Benchmark for scheelite-type PbWO4 (I41/a)

Entropy at 300 K: calculated: PET-OMAD-S (machine-learned potential) 168.9 J/(K mol PbWO4); DFT-PBEsol 165.2 J/(K mol PbWO4) | experiment: 167.4 J/(mol K) (standard entropy, 298 K); 167.8 J/(mol K) (standard entropy, tetragonal, 298 K); 168 J/(mol K) (standard entropy, tetragonal); 168.2 J/(mol K) (standard entropy, 298.15 K, evaluated compilation)
Static dielectric constant: calculated: DFT-PBE 30.6; DFT-PBEsol 21.93; r2SCANh 24.7; BLYP 40.2; HSEsol 24.4; r2SCAN+D4 23.9; PBE0 31.1; r2SCAN0 26.2; DFT (LDA) 19.7; B3LYP 37.7; DFT-HSE06 32.6; r2SCAN+rVV10 20.6; PBE+U 30.2; DFT-r2SCAN 23.9 | experiment: 21.4 (ceramic, microwave frequency)
Lattice constant c: calculated: revTPSS 12.01 Å; AM05 12.05 Å; MS2 11.99 Å; DFT-PBE 12.27 Å; revPBE 12.49 Å; SCAN 12.01 Å; DFT (LDA) 11.63 Å; rev-vdW-DF2 12.09 Å; DFT-PBEsol 11.91 Å; PBE0 12.11 Å; DFT-r2SCAN 12.03 Å; optB86b-vdW 12.06 Å; vdW-DF-cx 11.99 Å; DFT-HSE06 12.11 Å | experiment: 11.992 Å (1 K, diffraction)
Band gap: calculated: rVV10 3.20 eV; LC-ωPBE 9.22 eV; DFT-HSE06 4.43 eV; N12 3.37 eV; BLYP 3.50 eV; CAM-B3LYP, on the r2SCAN structure 7.35 eV; GW (G0W0@PBEsol) 4.70 eV; DFT-PBEsol 3.07 eV; DFT (LDA) 2.99 eV; mBJ, on the r2SCAN structure 4.07 eV; DFT-PBE 3.32 eV; PBE0 5.31 eV; QSGW, on the r2SCAN structure 5.79 eV; mBJ 3.75 eV | experiment: 4.7 eV (thermoluminescence and photocurrent); 3.8 eV (optical gap, Urbach fit of room-temperature absorption edge)
Lattice constant a: calculated: DFT-r2SCAN 5.486 Å; PBE0 5.498 Å; DFT-PBEsol 5.464 Å; B3LYP 5.559 Å; revTPSS 5.491 Å; optB86b-vdW 5.483 Å; DFT (LDA) 5.399 Å; PBE+U 5.547 Å; r2SCAN+rVV10 5.454 Å; DFT-PBE 5.539 Å; BEEF-vdW 5.567 Å; vdW-DF-cx 5.466 Å; RPBE 5.61 Å; DFT-HSE06 5.498 Å | experiment: 5.456 Å (1 K, diffraction)
Pressure slope of the gap: calculated: DFT-r2SCAN -64.2 meV/GPa | experiment: -62 meV/GPa (scheelite, direct gap)